First-principles data

Ca8As5P (space group I-4) was studied in r2SCAN+rVV10 (remark: metallic, and in good metals electrons carry most of the heat), where its Pugh's ratio B/G equals 1.90, its longitudinal sound velocity equals 5.00 km s⁻¹, its transverse elastic wave velocity vt equals 2.78 km s⁻¹, its Debye velocity equals 3.09 km s⁻¹, its Debye temperature θD equals 316 K and its amorphous limit of the lattice thermal conductivity equals 0.69 W/mK.
Within r²SCAN, RuFeTiGe (space group F-43m) is found to have a Pugh's ratio B/G of 1.83, a longitudinal sound velocity of 6.77 km s⁻¹, a transverse elastic wave velocity vt of 3.81 km s⁻¹, a Debye velocity of 4.23 km s⁻¹, a Debye temperature θD of 538 K and an amorphous limit of the lattice thermal conductivity of 1.5 W/mK.
Within r²SCAN, AlGaO3 (space group Pna21) is found to have a Pugh's ratio B/G of 2.29, a longitudinal sound velocity of 8.14 km s⁻¹, a transverse elastic wave velocity vt of 4.28 km s⁻¹, a Debye velocity of 4.78 km s⁻¹, a Debye temperature θD of 670 K and an amorphous limit of the lattice thermal conductivity of 2.1 W/mK.
In3Y5La (space group P63/mcm) was studied in r²SCAN (remark: metallic, and in good metals electrons carry most of the heat), where its Pugh's ratio B/G equals 1.75, its longitudinal sound velocity equals 3.99 km s⁻¹, its transverse elastic wave velocity vt equals 2.27 km s⁻¹, its Debye velocity equals 2.52 km s⁻¹, its Debye temperature θD equals 244 K and its amorphous limit of the lattice thermal conductivity equals 0.50 W/mK.
NiCa3Ba (space group Pm-3m) was studied in r²SCAN (remark: metallic, and in good metals electrons carry most of the heat), where its Pugh's ratio B/G equals 1.81, its longitudinal sound velocity equals 3.72 km s⁻¹, its transverse elastic wave velocity vt equals 2.10 km s⁻¹, its Debye velocity equals 2.34 km s⁻¹, its Debye temperature θD equals 208 K and its amorphous limit of the lattice thermal conductivity equals 0.39 W/mK.
In experiments on YPtSb (F-43m), the longitudinal speed of sound is 4.409 km/s (polycrystal, 92.4% dense, ultrasonic pulse echo), the transverse speed of sound is 2.512 km/s (polycrystal, 92.4% dense, ultrasonic pulse echo) and the Debye temperature is 283 K (polycrystal, 92.4% dense, from elastic constants, from ultrasonic pulse-echo speeds of sound). Within r²SCAN, YPtSb (space group F-43m) is found to have a Pugh's ratio B/G of 2.04, a longitudinal sound velocity of 4.34 km s⁻¹, a transverse elastic wave velocity vt of 2.36 km s⁻¹, a Debye velocity of 2.64 km s⁻¹, a Debye temperature θD of 273 K and an amorphous limit of the lattice thermal conductivity of 0.61 W/mK.
C17H14CuN5S (space group P-1) was studied in r2SCAN+rVV10, where its Pugh's ratio B/G equals 2.71, its longitudinal sound velocity equals 3.61 km s⁻¹, its transverse elastic wave velocity vt equals 1.79 km s⁻¹, its Debye velocity equals 2.01 km s⁻¹, its Debye temperature θD equals 275 K and its amorphous limit of the lattice thermal conductivity equals 0.84 W/mK.
C15 TiCo2 (space group Fd-3m) was studied in r²SCAN (remark: metallic, and in good metals electrons carry most of the heat), where its Pugh's ratio B/G equals 2.24, its longitudinal sound velocity equals 6.22 km s⁻¹, its transverse elastic wave velocity vt equals 3.29 km s⁻¹, its Debye velocity equals 3.67 km s⁻¹, its Debye temperature θD equals 472 K and its amorphous limit of the lattice thermal conductivity equals 1.3 W/mK.
Within r2SCAN+rVV10, Ba4O3 (space group P-43m) is found to have a Pugh's ratio B/G of 3.79, a longitudinal sound velocity of 3.24 km s⁻¹, a transverse elastic wave velocity vt of 1.43 km s⁻¹, a Debye velocity of 1.62 km s⁻¹, a Debye temperature θD of 153 K and an amorphous limit of the lattice thermal conductivity of 0.34 W/mK.
Within r²SCAN, Hf3CS3 (space group P21/m) (remark: metallic, and in good metals electrons carry most of the heat) is found to have a Pugh's ratio B/G of 1.32, a longitudinal sound velocity of 4.78 km s⁻¹, a transverse elastic wave velocity vt of 2.93 km s⁻¹, a Debye velocity of 3.23 km s⁻¹, a Debye temperature θD of 370 K and an amorphous limit of the lattice thermal conductivity of 0.87 W/mK.
In experiments on Mn2SrP2 (trigonal CaAl2Si2-type, P-3m1), the Debye temperature is 329 K (single crystal, calorimetric, heat capacity). Mn2SrP2 (space group I4/mmm) was studied in r²SCAN, where its Pugh's ratio B/G equals 1.91, its longitudinal sound velocity equals 4.65 km s⁻¹, its transverse elastic wave velocity vt equals 2.59 km s⁻¹, its Debye velocity equals 2.88 km s⁻¹, its Debye temperature θD equals 317 K and its amorphous limit of the lattice thermal conductivity equals 0.75 W/mK.
Cu2Sr2Ba (space group P4/mbm) was studied in r²SCAN (remark: metallic, and in good metals electrons carry most of the heat), where its Pugh's ratio B/G equals 1.77, its longitudinal sound velocity equals 2.92 km s⁻¹, its transverse elastic wave velocity vt equals 1.66 km s⁻¹, its Debye velocity equals 1.84 km s⁻¹, its Debye temperature θD equals 171 K and its amorphous limit of the lattice thermal conductivity equals 0.34 W/mK.
Rb2TlInCl6 (space group P21/c) was studied in r2SCAN+rVV10, where its Pugh's ratio B/G equals 3.17, its longitudinal sound velocity equals 2.77 km s⁻¹, its transverse elastic wave velocity vt equals 1.30 km s⁻¹, its Debye velocity equals 1.47 km s⁻¹, its Debye temperature θD equals 139 K and its amorphous limit of the lattice thermal conductivity equals 0.30 W/mK.
Within r²SCAN, Ag3Rh2Mg4 (space group P-3m1) (remark: metallic, and in good metals electrons carry most of the heat) is found to have a Pugh's ratio B/G of 2.42, a longitudinal sound velocity of 4.60 km s⁻¹, a transverse elastic wave velocity vt of 2.37 km s⁻¹, a Debye velocity of 2.66 km s⁻¹, a Debye temperature θD of 312 K and an amorphous limit of the lattice thermal conductivity of 0.81 W/mK.
Within r²SCAN, Na3CaB5O10 (space group P-1) is found to have a Pugh's ratio B/G of 2.38, a longitudinal sound velocity of 5.58 km s⁻¹, a transverse elastic wave velocity vt of 2.90 km s⁻¹, a Debye velocity of 3.24 km s⁻¹, a Debye temperature θD of 427 K and an amorphous limit of the lattice thermal conductivity of 1.2 W/mK.
Within r2SCAN+rVV10, C9H13ClN2O2 (space group P-1) is found to have a Pugh's ratio B/G of 3.03, a longitudinal sound velocity of 3.47 km s⁻¹, a transverse elastic wave velocity vt of 1.66 km s⁻¹, a Debye velocity of 1.87 km s⁻¹, a Debye temperature θD of 265 K and an amorphous limit of the lattice thermal conductivity of 0.85 W/mK.
Within r²SCAN, CaAsO3 (space group P-1) is found to have a Pugh's ratio B/G of 1.91, a longitudinal sound velocity of 5.15 km s⁻¹, a transverse elastic wave velocity vt of 2.86 km s⁻¹, a Debye velocity of 3.19 km s⁻¹, a Debye temperature θD of 389 K and an amorphous limit of the lattice thermal conductivity of 1.0 W/mK.
Ca2Mg3Ir2 (space group C2/m) was studied in r²SCAN (remark: metallic, and in good metals electrons carry most of the heat), where its Pugh's ratio B/G equals 2.00, its longitudinal sound velocity equals 4.21 km s⁻¹, its transverse elastic wave velocity vt equals 2.30 km s⁻¹, its Debye velocity equals 2.57 km s⁻¹, its Debye temperature θD equals 275 K and its amorphous limit of the lattice thermal conductivity equals 0.63 W/mK.
Y6CN2 (space group C2/m) was studied in r2SCAN+rVV10 (remark: metallic, and in good metals electrons carry most of the heat), where its Pugh's ratio B/G equals 2.10, its longitudinal sound velocity equals 5.09 km s⁻¹, its transverse elastic wave velocity vt equals 2.75 km s⁻¹, its Debye velocity equals 3.07 km s⁻¹, its Debye temperature θD equals 328 K and its amorphous limit of the lattice thermal conductivity equals 0.76 W/mK.
Within r2SCAN+U, Fe2La3O10 (space group C2/m) (remark: metallic, and in good metals electrons carry most of the heat) is found to have a Pugh's ratio B/G of 2.66, a longitudinal sound velocity of 5.60 km s⁻¹, a transverse elastic wave velocity vt of 2.80 km s⁻¹, a Debye velocity of 3.14 km s⁻¹, a Debye temperature θD of 400 K and an amorphous limit of the lattice thermal conductivity of 1.1 W/mK.
Within r2SCAN+rVV10, Pt2RhS6 (space group C2/m) (remark: metallic, and in good metals electrons carry most of the heat) is found to have a Pugh's ratio B/G of 3.26, a longitudinal sound velocity of 3.53 km s⁻¹, a transverse elastic wave velocity vt of 1.65 km s⁻¹, a Debye velocity of 1.85 km s⁻¹, a Debye temperature θD of 207 K and an amorphous limit of the lattice thermal conductivity of 0.53 W/mK.
Within r²SCAN, GaPd2Sr (space group R-3m) (remark: metallic, and in good metals electrons carry most of the heat) is found to have a Pugh's ratio B/G of 2.37, a longitudinal sound velocity of 4.23 km s⁻¹, a transverse elastic wave velocity vt of 2.20 km s⁻¹, a Debye velocity of 2.46 km s⁻¹, a Debye temperature θD of 273 K and an amorphous limit of the lattice thermal conductivity of 0.66 W/mK.
CaSrTe2 (space group P63/mmc) was studied in r2SCAN+rVV10, where its Pugh's ratio B/G equals 1.67, its longitudinal sound velocity equals 3.87 km s⁻¹, its transverse elastic wave velocity vt equals 2.23 km s⁻¹, its Debye velocity equals 2.47 km s⁻¹, its Debye temperature θD equals 226 K and its amorphous limit of the lattice thermal conductivity equals 0.44 W/mK.
PdPt3B2 (space group Pm) was studied in r²SCAN (remark: metallic, and in good metals electrons carry most of the heat), where its Pugh's ratio B/G equals 3.90, its longitudinal sound velocity equals 4.43 km s⁻¹, its transverse elastic wave velocity vt equals 1.94 km s⁻¹, its Debye velocity equals 2.19 km s⁻¹, its Debye temperature θD equals 277 K and its amorphous limit of the lattice thermal conductivity equals 0.84 W/mK.